First-principles data

compound; space group; case; theory; remark; result; experiment
SrZnO2 (001)/WSe2 (0001); -; -; r2SCAN+rVV10; -; "work of interfacial separation 0.531 J/m2; closest atomic contact across the interface 3.00 Å; interface dipole potential step ΔV -0.132 eV"; -
Pnma Sr3SiO(001) on Pm-3m SrTiO3(110); -; -; r2SCAN+rVV10 with HSE06 band edges; -; "valence-band edge of the film above that of the substrate 3.51 eV; conduction-band edge of the film above that of the substrate 0.859 eV"; -
Na5ICl4; I4/m; -; r2SCAN+rVV10; -; "E_hull 34 meV/atom; atomisation energy per atom 3.22 eV per atom; mass per unit volume 2.66 g/cm3; heat of formation with spin-orbit effects included -1.975 eV per atom"; -
CuAu-type copper gallium sulfide; -; -; DFT-LDA; -; formation energy from the elements -0.69 eV per atom; -
BaAuScTe2Se; #63; -; r2SCAN + SOC; -; "SOC-induced valence-band spin splitting 0.00 meV; valence-band spin-splitting strength α_v 0.00 eV Å; conduction-band spin splitting Δ_c 0.00 meV; conduction-band spin-splitting coefficient α 0.00 eV Å"; -
V5Si; #166; at the lattice parameters of Ti5Si; HSE06 hybrid DFT; doubtful: a control may not isolate what it is meant to, or may not be quite as described; lowest optical phonon frequency at Γ (imaginary shown as negative) -59.49 cm⁻¹; -
Cu2MnSnSe2S2; #5; calculated at 300 K; r2SCAN meta-GGA; -; "phonon frequency at 50% of cumulative κ_lat (grain size 100 nm) 41 cm⁻¹; phonon frequency at 90% of cumulative κ_lat (grain size 100 nm) 82 cm⁻¹"; -
InWN3; #26; +3% equibiaxial strain in (001); r2SCANh; -; "absorption edge at α = 10 μm⁻¹ 2.513 eV; R(589 nm) 35.61 %; index of refraction at 589 nm 3.958; extinction coefficient at 589 nm 0.073; index of refraction at 193 nm 1.984; extinction coefficient at 193 nm 1.867"; -
RbTaV2O8(100) surface; #62; top layer O, then 2 O; r2SCAN meta-GGA; -; "occupied surface-state level above the bulk VBM 1.02 eV; mean tensile surface stress (τ_11 + τ_22)/2 0.2 N/m"; -
AgAuAl2O4; #187; -; r2SCAN meta-GGA; -; constant-volume specific heat (Cv, 298 K) 0.346 J g⁻¹ K⁻¹; -
Sc4RuCu3; #123; -; r2SCAN meta-GGA; -; bulk modulus K 106 GPa; -
Rh2Au; #164; -; GGA-PBEsol; -; "elastic stiffness constant C13 155.9 GPa; elastic stiffness constant C33 373.8 GPa; elastic stiffness constant C44 78.54 GPa; polycrystalline Poisson's ratio ν (Hill average) 0.325; polycrystalline longitudinal sound velocity 4.921 km s⁻¹; polycrystalline transverse sound velocity 2.506 km s⁻¹"; -
BaZnPH; #156; -; HSE06 hybrid DFT; -; volume 19.5 Å3/atom; -
Ga2TeSe4; #87; -; GGA-PBEsol; -; reciprocal of the direction-averaged inverse hole effective mass 0.914 m_0; -
LiSrBi; #62; -; r2SCAN + SOC; The undoped crystal's own electrons and holes change the coefficient by 10 μV/K or more up to 10¹⁸ per cm³ at 600 K and up to 10¹⁹ at 900 K, and the second set's often at heavier doping and lower temperature too. Those values hang on the gap, and on giving electrons and holes the same relaxation time. r2SCAN usually makes a gap too narrow; "intrinsic S at T = 300 K (DOS scattering model) 657 μV K⁻¹; intrinsic S at T = 600 K (DOS scattering model) 341 μV K⁻¹; intrinsic S at T = 900 K (DOS scattering model) 240 μV K⁻¹"; -
mercury selenide; #160; at the lattice parameters of CdSe; PET-MAD-S 1.6 (machine-learned potential); without LO-TO splitting; highest phonon wavenumber at q = 0 (without LO–TO splitting) 184 cm⁻¹; unstrained HgSe (F-43m): highest zone-centre phonon 133 cm⁻¹ (90 K, Raman scattering)